Simulation summary

When Sr₂UNpN₆ in C2/m is calculated with r²SCAN, the plasma energy ħω_p is 2.66 eV, the RMS Fermi velocity is 2.91 ×10⁵ m/s, the resistivity–mean free path product (ρλ) is 21.3 ×10⁻¹⁶ Ω m², the smallest principal plasma frequency is 1.96 eV, the highest plasma frequency ωp in any direction is 2.98 eV and the ρλ along the most favorable axis is 18.3 ×10⁻¹⁶ Ω m².
We ran r²SCAN on Sm₂O₂Te in I4/mmm (remark: 4f levels left out) and found that its computed band gap is 1.8 eV.
When GaB2N2P in I-4m2 (at 9 GPa) is calculated with HSE06, the computed band gap is 1.8 eV.
We ran HSE06 on Ag₃Se₂ in P4̄2₁m and found that its highest Se on-site moment magnitude within atom-centered spheres is 0.25 μB.
When Ti₅SnSb₂ in I4/mcm is calculated with r²SCAN (remark: metallic, and in good metals electrons carry most of the heat), the K/μ is 2.15, the longitudinal wave velocity is 5.45 km/s, the transverse elastic wave velocity vt is 2.92 km/s, the average acoustic velocity is 3.26 km/s, the Debye temperature (ΘD) is 366 K and the minimum lattice contribution to the thermal conductivity is 0.89 W m⁻¹ K⁻¹.
When the F(Se) defect in ordered Cd₀.₅Zn₀.₅Se in Pmn2₁ (crystallographic site 2a located at 0, 0.1, 0.61) is calculated with HSE06, the (+/−) defect level above the top of the valence band is 1.65 eV and the (+/−) defect level below the bottom of the conduction band is 0.20 eV.
We ran HISS on bcc potassium (under biaxial strain of +2% in the (001) plane, other dimensions fixed) and found that its computed band gap is 0.0 eV. Experimentally, unstrained K (Im-3m) has a band gap of 0 eV (a metal, no gap).
We ran r2SCAN+U on strontium nickel molybdate (Sr₂NiMoO₆) in P2₁/c and found that its conduction-band effective mass along b is 3.0 m_0, its electron mass in a direction 5° away from the perpendicular to the b–c plane is 3.1 m_0 and its electron effective mass in a direction tilted 5 degrees from the c axis is 3.3 m_0.
When the Hᵢ defect in kesterite-type Ag₂ZnGeS₄ is calculated with HSE06, the (+/−) defect level above the top of the valence band is 1.78 eV and the (+/−) defect level below the bottom of the conduction band is 0.38 eV.
We ran r²SCAN on Y₃IrCu₃ in C2/m and found that its imaginary part of the dielectric constant due to interband transitions at 3 eV is 11 and its imaginary part of the dielectric constant due to interband transitions at 5 eV is 6.0.
We ran r²SCAN on ScRuRhIn in F4̄3m and found that its imaginary part of the dielectric constant due to interband transitions at 0.5 eV is 34, its imaginary part of the dielectric constant due to interband transitions at 0.75 eV is 19, its imaginary part of the dielectric constant due to interband transitions at 1 eV is 18, its imaginary part of the dielectric constant due to interband transitions at 1.25 eV is 18, its imaginary part of the dielectric constant due to interband transitions at 1.5 eV is 23 and its imaginary part of the dielectric constant due to interband transitions at 2 eV is 14.
When Sc₆RuIn₂ in P6̄2m is calculated with r²SCAN, the cell volume per atom is 23 Å³/atom.
When HP1-silicon disulfide in P2₁/c (shear strain of +1.2% between the [010] and [100] directions) is calculated with evGW0@r2SCAN, the computed Eg^dir is 5.403 eV.
We ran PBEsol on BaMg₂LaCu in P4/mmm and found that its formation energy per atom is 0.0 eV/atom.
When Sm2Zr2O7 in Fd-3m is calculated with r2SCAN shifted to the HSE06 gap (remark: 4f levels left out), the RI (long-wavelength limit) is 2.02, the electronic part of the relative permittivity (εel) is 4.10, the 589 nm refractive index is 2.06, the constringence is 40, the threshold energy for direct absorption of 1 per micrometer is 5.57 eV and the computed onset energy in excess of the band gap Eg is 0.74 eV.
When α-Zr₂N₂S is calculated with r²SCAN, the electron density-of-states effective mass is 0.74 m_0, the effective conduction band density of states (300 K) is 1.6e+19 cm⁻³, the energy separation to the next conduction band is 1.83 eV, the valence-band hole effective mass is 0.51 m_0, the hole DOS mass mdh is 0.48 m_0 and the VB effective density of states at 300 K is 8.5e+18 cm⁻³.